We ran r2SCAN+rVV10 on Sc5Sn4O8F7 (space group P1) and found that its volume is 14.6 Å³/atom.
We ran PBE on fcc Ca (space group Fm-3m) and found that its volume is 42.2 Å³/atom. When Ca (Fm-3m) is measured, the volume is 43.93 Å³/atom (298 K, diffraction).
We ran r²SCAN on SiS2 (space group Pmna) and found that its volume is 24.5 Å³/atom. In experiments on SiS2 (I-42d), the volume is 21.34 Å³/atom (diffraction).
When TiGeSb (space group P4/nmm) is calculated with r2SCAN+rVV10, the volume is 18.6 Å³/atom. Experiment gives it a volume of 18.76 Å³/atom (295 K, diffraction).
We ran optB86b-vdW on BaRu2P2 (space group I4/mmm) and found that its volume is 19.6 Å³/atom.
We ran PBE on SnPb2S2Se (space group I4/mmm) and found that its volume is 27.5 Å³/atom.
We ran PBEsol on body-centered cubic V and found that its volume is 13.0 Å³/atom. In experiments on it, the volume is 13.73 Å³/atom (diffraction).
When MgCoGe (space group Pnma) is calculated with r²SCAN, the volume is 14.6 Å³/atom.
When scheelite-type AgTcO4 is calculated with r²SCAN, the volume is 13.5 Å³/atom. In experiments on AgTcO4 (I41/a), the volume is 13.84 Å³/atom (100 K, diffraction).
We ran PBE on BeCdSi2P4 (space group I-4) (at 16 GPa) and found that its volume is 16.6 Å³/atom.
When cubic BAs (space group F-43m) (-1.2% biaxial strain in the (001) plane) is calculated with PBEsol, the volume is 13.4 Å³/atom. When unstrained BAs (F-43m) is measured, the volume is 13.63 Å³/atom (diffraction).
When NaCaIrH6 (space group F-43m) is calculated with r²SCAN, the volume is 10.3 Å³/atom.
We ran PBE on Th2N2S (space group P-3m1) and found that its volume is 19.4 Å³/atom.
When ZrWC2 (space group P-6m2) is calculated with PBEsol, the volume is 11.2 Å³/atom.
We ran PBEsol on α-Mg and found that its volume is 22.5 Å³/atom. When it is measured, the volume is 23.24 Å³/atom (diffraction).
We ran PBE on CsBa2I5 (space group Cmcm) and found that its volume is 66.2 Å³/atom.
When ScTi2Pt (space group P42/mmc) is calculated with r²SCAN, the volume is 17.2 Å³/atom.
When CdI2-type VCl2 (space group P-3m1) is calculated with PBE, the volume is 24.8 Å³/atom.
When B3 AlAs is calculated with PBEsol, the volume is 22.8 Å³/atom. Experiment gives it a volume of 22.67 Å³/atom (diffraction).
We ran PBEsol on TiAgCuW (space group P4mm) and found that its volume is 14.9 Å³/atom.
We ran PBEsol on C54 TiSi2 (space group Fddd) (at 2 GPa) and found that its volume is 13.6 Å³/atom. Experimentally, TiSi2 (Fddd) at ambient pressure has a volume of 14.14 Å³/atom (diffraction).
When Ba3SiO (space group P63/m) is calculated with HSE06, the volume is 30.9 Å³/atom.
When Sc2Al (space group P63/mmc) is calculated with r²SCAN, the volume is 21.3 Å³/atom.
We ran PBEsol on V4ZnC3 (space group P63/mmc) and found that its volume is 10.2 Å³/atom.
When TaP (space group I41md) is calculated with PBE, the volume is 15.9 Å³/atom.
We ran r2SCAN+rVV10 on LiAt (space group Fm-3m) and found that its volume is 29.3 Å³/atom.
We ran PBE+D3(BJ) on CdCl2-type CdBr2 (+4.5% axial strain in the [11-20] direction) and found that its volume is 29.5 Å³/atom.
We ran r2SCAN+rVV10 on LuHf2Nb3In2 (space group P4/mmm) and found that its volume is 20.8 Å³/atom.
We ran r²SCAN on Y3NiC4 (space group Immm) and found that its volume is 13.7 Å³/atom.
We ran r²SCAN on Ag2AlBS4 (space group I-4) and found that its volume is 18.6 Å³/atom.
When zinc-blende BeS (space group F-43m) (at 9 gigapascals) is calculated with PBEsol, the volume is 13.2 Å³/atom.
We ran r²SCAN on Li3(N3)Br2 (space group C2/m) and found that its volume is 16.0 Å³/atom.